Cu3Au-type HfIr3(100)/cubic ZnS(100) stack, fit 2 by r2SCAN+rVV10 (remark: this method failed a lab check: work of separation) => work of separation 3.04 J/m²
Na5CuO2(OH)2 (space group Pnma) by r2SCAN => mean Bader basin volume (Na) 9.0 Å³, mean Bader basin volume (Cu) 23.8 Å³, mean Bader basin volume (O) 19.8 Å³, mean Bader basin volume (H) 4.0 Å³
LaO2 (space group Amm2) by HSE06+BSE (remark: doubtful) => binding energy of the lowest direct exciton 1.349 eV, energy of the lowest bright exciton 3.564 eV, refractive index at 589 nm with excitons 2.022
Cu2TiS3 (space group Cc) by r2SCAN => energy above hull 41 meV/atom, cohesive energy 4.44 eV/atom, density 4.04 g/cm³
Fe15Ge8O36 (space group P-1) by r2SCAN+U => nearest neighbours (Ge–O) 1.74 Å, nearest neighbours (Fe–O) 1.88 Å
KGdGeS4 (space group P21), (001) surface, ending in K over S, from the bulk band edges by HSE06 => surface electron affinity 1.33 eV
amorphous Si43C36H21 at 2.448 g/cm³ by r2SCAN+rVV10 (remark: a learned potential made the glass; this method failed its lab check; its conductivities tend to be low) => Allen-Feldman thermal conductivity at 300 K 0.998 W/(m K), thermal diffusivity at 300 K 0.506 mm²/s
BaCu4Se4 (space group I4/m) by r2SCAN => quadrupole coupling size (Cu) 11.3 MHz, highest NQR line (Cu) 5.71 MHz, field gradient Vzz (Se) -13.3 ×10²¹ V/m², field gradient's asymmetry (Se) 0.76
beta-tridymite SiO2 (space group P6_3/mmc) by HSE06 => calculated least direct gap 7.16 eV, calculated band gap with spin-orbit coupling 7.15 eV; vs expt.: SiO2 (P42/mnm): optical gap 8.75 eV (single crystal, 290 K, optical absorption threshold); SiO2 (amorphous, fused silica): band gap 8.9 eV
Ag5AsSe4 (space group P1), holes by r2SCAN with spin–orbit coupling (remark: The undoped crystal's own electrons and holes change the coefficient by 10 μV/K or more up to 10¹⁸ per cm³ at 900 K, and the second set's often at heavier doping and lower temperature too. Those values hang on the gap, and on giving electrons and holes the same relaxation time. r2SCAN usually makes a gap too narrow. HSE06 gives these bands a gap of 1.52 eV) => Seebeck coefficient at 300 K (doping 1e+18 per cm³) 539 μV/K, Seebeck coefficient at 300 K (doping 1e+19 per cm³) 343 μV/K, Seebeck coefficient at 300 K (doping 1e+20 per cm³) 161 μV/K, Seebeck coefficient at 300 K (doping 1e+21 per cm³) 37 μV/K
cubic TiN(100)/antiferroelectric PbZrO3(011) stack, fit 2 by r2SCAN+rVV10 (remark: this method failed a lab check: work of separation) => work of separation 1.22 J/m²
Sr3Sb2S4Te2 (space group R-3m), neutral S vacancy (next to 3 Sb and 3 Sr), 33-atom cell by r2SCAN+D3(BJ) => mean outward shift of the defect site's first shell of neighbours -0.103 Å, largest shift of a host atom 0.231 Å
Ba4Nb3O10 (space group I4/mmm), neutral Ba vacancy (12-fold site), 34-atom cell, from the pure elements by HSE06 (remark: doubtful: it includes the strain energy of another functional's geometry) => formation energy 2.35 eV
thortveitite-type Sc2Ge2O7 (space group C2/m) by r2SCAN => elastic constant (C11) 247 GPa, elastic constant (C12) 118 GPa, elastic constant (C13) 121 GPa, elastic constant (C22) 201 GPa, elastic constant (C23) 124 GPa, elastic constant (C33) 242 GPa
T1-Mo5Si3, dilute Ga solute by r2SCAN (remark: it replaces Si; with a chemical potential of -0.75 eV for the replaced atom) => heat of solution from its element -0.06 eV
RbCuMgSe2 (space group Cmme) by r2SCAN+rVV10 => bulk modulus 25 GPa
1T-PtS2 by MACE-MPA-0+D3(BJ) (machine-learned potential) => volume 18.3 Å³/atom; vs expt.: volume 18.26 Å³/atom (diffraction)
SrAgSF (space group P4/nmm), strontium-site lithium by r2SCAN with HSE06 band edges (remark: The perfect crystal gains by a distortion that a defect or a carrier set off in another calculation, so it is probably unstable at 0 K, and these numbers are for the undistorted form) => transition level above valence band (0/-1) 0.05 eV, transition level below conduction band (0/-1) 2.27 eV
LuTiO3Cl (space group C2/m) by r2SCAN => volume 14.4 Å³/atom
Ir3Pd13Sb16 (space group P-3m1) by r2SCAN => formation energy -0.39 eV/atom
Ba2LaUO6 (space group R-3) by r2SCAN+U => sizes of spin moments (with spin-orbit coupling, U) 0.84 μB
AgCuSO4 (space group I-4) by r2SCAN (remark: has imaginary modes; without LO-TO splitting) => highest zone-center phonon frequency 1049 cm-1
Zn3WN4 (space group I-42m), T = 300 K by r2SCAN => lattice thermal conductivity (a) 42 W/(m K), lattice thermal conductivity (b) 42 W/(m K), lattice thermal conductivity (c) 44 W/(m K)
K2CrOF5 (space group Cmcm) by r2SCAN+U => vibrational free energy (50 K) 50 meV/atom, vibrational free energy (100 K) 47 meV/atom, vibrational free energy (200 K) 30 meV/atom, vibrational free energy (298 K) 5 meV/atom, vibrational free energy (600 K) -111 meV/atom, vibrational free energy (1000 K) -322 meV/atom